Ni3Y4Ge12 (Pmm2)
functional: r2SCAN
Ge 4p PDOS per atom integrated over occupied states: 2.8
barycentre of the filled part of the Ge 4p band referenced to the Fermi energy: -3.56 eV

SrCu2F6 (C2/m)
functional: HSE06
maximum magnitude of the atomic-sphere moment μ(Cu): 0.82 Bohr magnetons

Ta2Mn2CSi2 (I4/mmm)
functional: r2SCAN
remark: doubtful
modulus of rigidity (Hill average): 123.9 GPa
aggregate Young's modulus Y (VRH): 309.9 GPa
elastic stiffness c11: 393.5 GPa
elastic stiffness c12: 119.6 GPa
elastic stiffness c13: 88.71 GPa
elastic stiffness c33: 489.4 GPa

NiFe3Nb2 (P63/mmc)
functional: r2SCAN + spin-orbit coupling
orbital moment μL of Nb for spins parallel to the c axis: -0.011 Bohr magnetons
orbital magnetic moment of niobium with spins along the a axis: -0.007 Bohr magnetons

Li3TlN4O12 (R32)
functional: r2SCAN
distance to the convex hull: 38 meV/atom
cohesive energy per atom: 3.88 eV atom⁻¹
density ρ: 3.43 g cm⁻³
formation energy per atom including spin-orbit coupling: -0.872 eV atom⁻¹

MoNaKO2F4 (P4/nmm)
functional: r2SCAN
energy separation ΔE to the next valence band: 0.00 eV

Cs2AgBiF6 (Fm-3m)
functional: HSE06
calculated VBM–CBM gap: 4.3 eV

MoZn2YO6 (Pca21)
functional: r2SCAN
remark: the magnetic order is undecided
total magnetic moment per atom: 0.0 μB/atom

CsDyZnTe3 (Cmcm)
functional: PBE
unit-cell edge length b: 17.344 Å
experiment: a = 4.384, b = 16.709, c = 11.619 Å (153 K, diffraction, on the paper's own axes)

ScAlN2 (P3m1), -2.25% uniaxial strain along [11-20], other dimensions held
functional: GLLB-SC
calculated VBM–CBM gap: 5.4 eV

hR24-tungsten triboride, (10-11)-oriented surface
functional: r2SCAN
electron work function: 6.0 eV

Y1.467Al2.533C3 (R-3m), randomly mixed alloy
functional: r2SCAN
remark: The cell didn't keep the structure that is given, since its atoms moved up to 1.5 Å from their sites, so its values are those of a distorted form
average Al–C bond length: 2.02 Å
average Y–C bond length: 2.38 Å

Nb2RaCs2O7 (C2/m)
functional: r2SCAN
average QTAIM atomic volume of Cs: 32.3 Å^3
average QTAIM atomic volume of Ra: 23.4 Å^3
average QTAIM atomic volume of Nb: 9.4 Å^3
average QTAIM atomic volume of O: 13.9 Å^3

GaInSc6N8 (R3m)
functional: r2SCAN
lowest zone-centre optic mode frequency (negative when imaginary): 68.65 cm^-1
direction-averaged lattice contribution to the thermal conductivity at 300 K: 8.554 W/(m K)
lattice thermal conductivity perpendicular to the c axis at 300 K: 9.849 W/(m K)
average lattice thermal conductivity of the isotopically pure crystal at 300 K: 8.571 W/(m K)

thortveitite-type YPS, T = 300 K
functional: r2SCAN
size of cubic forces relative to harmonic forces in per cent for classical thermal motion: 13
percent 4-phonon contribution to τ⁻¹ of heat-carrying phonons: 14
off-diagonal contribution to lattice thermal conductivity in percent: 3

MgK2GeS4 (I-42m)
functional: PET-MAD-S 1.6 (machine-learned potential)
B0: 29 GPa

Cs3(HPO4)(H2PO4) (Cm)
functional: r2SCAN
mh* (∥ a): 16 m₀
m*h,b: 21 m₀

titanium(III) oxybromide (TiOBr) (Pmmn)
functional: PBE0
calculated VBM–CBM gap: 3.0 eV
experiment: band gap 1.65 eV

Mo5VN3 (P3m1)
functional: HSE06
ΔHf: -0.3 eV atom⁻¹

Sn2TiO6 (P42/mnm), conduction electrons
functional: HSE06 + spin-orbit coupling
peak thermoelectric power factor per relaxation time at 600 K: 16 ×10¹⁰ W/(m K² s)
peak thermoelectric power factor per relaxation time at 900 K: 29 ×10¹⁰ W/(m K² s)

TlSi3As3 (Pbam)
functional: r2SCAN+rVV10
distance to the convex hull: 0.0 meV/atom
cohesive energy per atom: 3.81 eV atom⁻¹
density ρ: 4.97 g cm⁻³
formation energy per atom including spin-orbit coupling: -0.082 eV atom⁻¹

film of BeO (10-10) on BeSiN2 (010)
functional: r2SCAN+rVV10
work of interfacial separation: 1.08 J/m^2
shortest interatomic distance across the interface: 1.74 Å
interface dipole (ID): -0.673 eV

Ti3CTe3 (P21/m)
functional: r2SCAN
PDOS(EF) of titanium 3d orbitals per eV per atom of Ti: 0.64
PDOS(EF) of carbon 2p orbitals per eV per atom of C: 0.034
PDOS(EF) of tellurium 5s orbitals per eV per atom of Te: 0.005
PDOS(EF) of tellurium 5p orbitals per eV per atom of Te: 0.18

In2AgCsTe4 (C2/c)
functional: r2SCAN+rVV10
total magnetic moment per atom: 0.0 μB/atom

sodium tetratungstate (Na2W4O13) (P-1)
functional: r2SCAN
nearest-neighbour bond length d(W–O): 1.74 Å
nearest-neighbour bond length d(Na–O): 2.35 Å

amorphous Si26Ge24Te26Se24
functional: r2SCAN+rVV10
remark: a learned potential made the glass
density ρ: 4.276 g cm⁻³
Young's modulus E: 27.075 GPa
average coordination number: 2.983
average bond length d_avg: 2.477 Å
formation energy E_f: -0.062 eV atom⁻¹

BaSr2(AsO4)2 (R-3m), holes
functional: HSE06 + spin-orbit coupling
remark: The holes are so heavy that they may hop rather than move in bands, which the calculation assumes
thermopower at 300 K for a doping level of 1e+18 cm⁻³: 771 uV/K
thermopower at 300 K for a doping level of 1e+19 cm⁻³: 573 uV/K
thermopower at 300 K for a doping level of 1e+20 cm⁻³: 377 uV/K
thermopower at 300 K for a doping level of 1e+21 cm⁻³: 197 uV/K

Zn5Se4S (R3m)
functional: r2SCAN
density ρ: 5.07 g cm⁻³
decomposition energy (negative if stable): 8 meV/atom
cohesive energy per atom: 2.91 eV atom⁻¹

CrZrSi4C6 (Pmm2), ε = -3% along [001], all other strain components zero
functional: PET-OMat-S (machine-learned potential)
strain energy: 9.809 meV/atom
σ (uniaxial, tension positive): -9.332 GPa

GaFeNi2 (Fm-3m), (111)-oriented surface, top layer Ni, then Ga
functional: r2SCAN
electron work function: 4.2 eV

CsCuHfTe3 (Cmcm)
functional: HSE06
calculated VBM–CBM gap: 0.3 eV

PdRb2C2 (P-3m1), conduction electrons
functional: HSE06 + spin-orbit coupling
peak thermoelectric power factor per relaxation time at 300 K: 10 ×10¹⁰ W/(m K² s)
peak thermoelectric power factor per relaxation time at 600 K: 27 ×10¹⁰ W/(m K² s)
peak thermoelectric power factor per relaxation time at 900 K: 42 ×10¹⁰ W/(m K² s)